Formula	Space group	System	experiment	Functional	Remark	Computed energy gap [eV]
trigonal TiMo3S4Te4	P3m1	+1% uniaxial strain along [11-20]	-	N12-SX	-	0.00
orthorhombic RbEr2Cu3S5	Cmcm	-	-	DFT-HSE06	4f levels left out	2.47
orthorhombic Ba2InSbSe5	Cmc2_1	-	band gap 1.92 eV (powder)	r²SCANh	-	1.63
monoclinic AgSbS2 (silver antimony sulfide)	P2_1/m	-	AgSbS2 (phase not stated): band gap 1.72 eV	r²SCAN+rVV10	-	1.01
monoclinic Tl2WCl2F4	C2/m	-	-	DFT-HSE06	-	2.45
monoclinic KNaV4O9·2H2O	C2/c	-	-	DFT-HSE06	-	3.81
tetragonal CaMnFeF6	P4_2nm	-	-	DFT-HSE06	-	3.78
Ag5F6	C2/m	-	-	DFT-HSE06	-	0.00